Calculated properties

Zn$_4$AsNI$_2$ (I-4, #82)
functional: HSE06
computed band gap: 2.20 eV

RbAuNpSe$_3$ (Cmcm, #63)
functional: HSE06
computed band gap: 1.42 eV

Sr$_2$RhPdN (P4/mmm, #123)
functional: r2SCAN
computed band gap: 0.00 eV

SrSO (Imm2), on the lattice of CaSO
functional: GW (G0W0 from r2SCAN)
computed band gap: 3.36 eV

GaAl3P4 (P21/c)
functional: HSE06
computed band gap: 2.59 eV

RhAuBi$_6$ (R-3, #148)
functional: r2SCAN+rVV10
computed band gap: 0.00 eV

NaCoF$_4$ (P2$_1$/c, #14)
functional: HSE06
computed band gap: 4.43 eV

CrB-type ScSi (Cmcm)
functional: SCAN
computed band gap: 0.00 eV
experiment: band gap = 0 eV (metallic, no gap)

SnGe$_2$STe$_2$ (Imm2, #44)
functional: vdW-DF2
remark: doubtful: so small a gap may close between the k-points
computed band gap: 0.02 eV

sodium hexafluoroantimonate (Fm-3m, #225)
functional: GW (G0W0 from r2SCAN)
computed band gap: 11.08 eV

MnGeF$_6$ (P2$_1$/c, #14)
functional: HSE06
computed band gap: 5.17 eV

hexagonal InGaO3 (P63/mmc), +2.25% shear strain between [11-20] and [0001]
functional: GW (G0W0 from r2SCAN)
computed band gap: 3.33 eV
experiment: unstrained InGaO3 (β-Ga2O3 type, C2/m): band gap = 3.3 eV (approximate)

BaCu$_2$HfS$_4$ (I222, #23), -1.2% uniaxial strain parallel to [100]
functional: DD-RSH-CAM
computed band gap: 3.07 eV

PtSeTe (C2/m, #12), under +1.5% shear between [010] and [001]
functional: HSE06+D3(BJ)
computed band gap: 0.00 eV

V$_3$Mn$_4$Si (R-3m, #166)
functional: PBEsol+DMFT
computed band gap: 0.00 eV

K$_2$Tl$_3$NpO$_6$ (C2/m, #12)
functional: HSE06
computed band gap: 2.17 eV

TlScCl$_4$ (P2/c, #13)
functional: HSE06
computed band gap: 4.46 eV

SrLuCuTeSe$_2$ (Cmcm, #63)
functional: r2SCAN+rVV10
computed band gap: 1.06 eV

cubic perovskite rubidium manganese fluoride
functional: HSE06
remark: not the ground state
computed band gap: 4.11 eV

C49 hafnium disilicide, under an applied pressure of 16 GPa
functional: r2SCAN
computed band gap: 0.00 eV
experiment: HfSi2 (Cmcm) at ambient pressure: band gap = 0 eV (metallic, no gap)

CsHf$_2$(PO$_4$)$_3$ (R-3c, #167)
functional: HSE06
computed band gap: 7.11 eV

Y$_2$ZrAl (Imm2, #44)
functional: r2SCAN
computed band gap: 0.00 eV

lanthanum oxide (Pbcn, #60)
functional: HSE06
computed band gap: 5.39 eV
experiment: La2O3 (P-3m1): band gap = 5.5 eV (optical edge)

ZnGaSnSb3 (Imm2)
functional: HSE06
computed band gap: 0.32 eV

AuAlSe$_2$ (P4$_2$/m, #84)
functional: HSE06
computed band gap: 3.65 eV

Ac$_4$N$_2$S$_3$ (C2/m, #12)
functional: PBEsol
computed band gap: 1.23 eV

RuRh5Al6 (Immm)
functional: HSE06
computed band gap: 0.00 eV

Au$_5$Cu$_4$, (001) slab, t ≈ 7 Å, outermost Au atoms replaced with Li
functional: r2SCAN
computed band gap: 0.00 eV

GeSc$_2$Se$_4$ (R3m, #160)
functional: HSE06
computed band gap: 0.48 eV

Hf3Sn3S2Se10 (Cm)
functional: r2SCAN+D3(BJ)
computed band gap: 0.00 eV

Ge$_2$Te$_3$ (C2, #5)
functional: HSE06+D3
computed band gap: 1.10 eV

CuRu2OI6 (Immm)
functional: r2SCAN+rVV10
computed band gap: 0.00 eV